When orthorhombic Ir-Al compound IrAl2 [Pnma] is calculated with r²SCAN, the imaginary part of the dielectric constant due to interband transitions at 3 eV is 13 and the imaginary part of the dielectric constant due to interband transitions at 5 eV is 14.

We ran r²SCAN on monoclinic Ca-Mg-Sn compound CaMgSn [P21/m] and found that its bulk modulus K is 44 GPa.

We ran r2SCAN+rVV10 and r2SCAN on orthorhombic BaSrMgSb2 (barium strontium magnesium antimonide) [Cmc21] and found that its maximum e_33 over all directions is 0.74 C/m2, its effective d_33 along the optimum direction is 34.3 pC/N, its maximum piezoelectric strain constant in shear is 43.6 pC/N, its magnitude of the hydrostatic piezoelectric coefficient d_h is 12.3 pC/N, its largest longitudinal piezoelectric voltage constant is 196 mV m/N and its largest squared electromechanical coupling coefficient for thickness vibration is 9.8 %.

We ran HSE on cubic Li4VF7 (lithium vanadium fluoride) [F-43m] and found that its calculated minimum direct band gap is 3.79 eV.

When hexagonal La2Zn6Si3 (lanthanum zinc silicide) [P-62m] is calculated with r²SCAN, the CIELAB lightness L* is 82, the CIELAB a* is -4, the b* coordinate in CIELAB colour space is 2 and the CIELAB chroma C* is 4.

We ran revPBE+D3 on cotunnite-type CaH2 [Pnma] and found that its E_form is -0.65 eV per atom. In the lab, CaH2 (Pnma) shows a formation enthalpy of -188.7 kJ/mol (orthorhombic, 298 K).

We ran r²SCAN on tetragonal Ta-V-Mo compound TaV2Mo3 [I4/mmm] and found that its D(E) averaged from about 0.4 eV below to about 0.4 eV above E_F is 0.800 states/eV per atom.

We ran r²SCAN on post-aragonite CaCO3 [Pmmn] (at 8 GPa) and found that its direction-averaged hole mass m_h (harmonic mean) is 1.345 m_0.

When a Zn-on-Mg antisite defect in monoclinic MgZn2Se3 (magnesium zinc selenide) [Cc] (in the growth regime where the defect forms most readily) is calculated with r2SCAN with HSE06 band edges, the charge-state 0 formation energy (E_F at the VB maximum) is -0.03 eV.

We ran HSE on orthorhombic Ga2Te2Se [Imm2] and found that its calculated band-gap energy is 1.90 eV. In experiments on Ga2Te2Se (defect zincblende, vacancies without long-range order, F-43m), the band gap is 1.27 eV (optical transmission and reflectance).

We ran r²SCAN on Ba3LaSb2O9 [P-3m1] and found that its antimony 5s occupation number per atom is 0.9, its occupied Sb 5s band center relative to the Fermi level is -9.21 eV, its antimony 5p occupation number per atom is 1.2, its occupied Sb 5p band center relative to the Fermi level is -6.83 eV, its oxygen 2p occupation number per atom is 5.0 and its occupied O 2p band center relative to the Fermi level is -4.74 eV.

When a (110)-oriented surface of chalcopyrite zinc tin nitride [I-42d] (ZnSnN2-terminated, with ZnSnN2 beneath) is calculated with r²SCAN, the outward relaxation of surface Sn atoms relative to the slab center is -0.17 Å and the outward relaxation of surface Zn atoms relative to the slab center is -0.23 Å.

We ran r²SCAN on HfCoIn5 [P4/mmm] and found that its D(E) averaged from about 0.2 eV below to about 0.2 eV above E_F is 0.430 states/eV per atom, its Voigt–Reuss–Hill shear modulus is 37.20 GPa, its isotropic Young's modulus in the Voigt–Reuss–Hill (VRH) scheme is 98.32 GPa, its elastic stiffness coefficient c11 is 151.0 GPa, its elastic stiffness coefficient c12 is 51.00 GPa and its elastic stiffness coefficient c13 is 69.20 GPa.

When tetragonal Y2CoIr3P4 (yttrium cobalt iridium phosphide) [P-4m2] is calculated with r²SCAN, the bulk modulus K is 182 GPa.

We ran r2SCAN with spin–orbit coupling on chalcopyrite magnesium silicon arsenide and found that its intrinsic electrical conductivity in the a direction divided by the relaxation time at 900 K is 0.00046 ×10¹⁸ per Ω m s and its intrinsic c-axis conductivity per unit relaxation time (σ_c/τ) at T = 900 K is 0.00046 ×10¹⁸ per Ω m s.

We ran r²SCAN on monoclinic Sr3Ir2Ge4 (strontium iridium germanide) [C2/m] and found that its avg. Bader vol. (Sr) is 19.2 Å3, its avg. Bader vol. (Ir) is 25.8 Å3 and its avg. Bader vol. (Ge) is 24.8 Å3.

We ran r²SCAN on LaGeSbO6 [P312] (remark: signs depend on the cell's orientation) and found that its electrooptic constant r22 is 0.48 pm/V and its electrooptic constant r41 is -0.16 pm/V.

When triclinic copper niobate [P-1] (calculated at 300 K) is calculated with r²SCAN, the 3rd-order/2nd-order force ratio in percent for thermal displacements with classical statistics is 15, the four-phonon scattering as a percentage of all scattering of heat-carrying phonons is 7 and the percent of lattice heat conduction due to interband phonon tunneling is 4.

We ran HSE on trigonal RuSrTeO6 [P312] (uniaxial strain ε = -1.6% along [0001]) and found that its largest atomic spin magnetic moment is 1.338 μ_B, its E(ε) − E(0) is 1.076 meV per atom and its uniaxial tensile stress (negative in compression) is -1.522 GPa.

When tetragonal HgCu2SiS4 [I-42m] is calculated with r²SCAN, the strongest infrared line wavenumber is 471 1/cm, the maximum IR mode intensity is 1449 km/mol, the combined IR intensity of all vibrational modes is 2589 km/mol and the frequency of the highest polar LO mode is 521 1/cm.

We ran r²SCAN on monoclinic GeSnO4 [P2/c] (remark: without LO-TO splitting) and found that its highest-frequency Γ mode without LO–TO splitting is 790 1/cm.

When tetragonal Fe-Ni-Rh compound Fe4Ni4Rh5 [I4/m] is calculated with r²SCAN, the E_form is -0.08 eV per atom.

When SrGe3S4 [Pm] is calculated with HSE, the clamped-ion dielectric permittivity ε(∞) is 9.14, the refractive index is 3.02, the n_max − n_min is 0.391, the sub-gap reflectivity R is 0.253 and the α_e is 31.3 Å³ per formula unit.

When migration of the As interstitial in monoclinic zirconia [P21/c] (q = -1) is calculated with r²SCAN, the migration energy barrier E_m parallel to the (1 0 0) plane is 1.74 eV and the upper bound for the barrier height of long-range 3-D migration is 2.63 eV.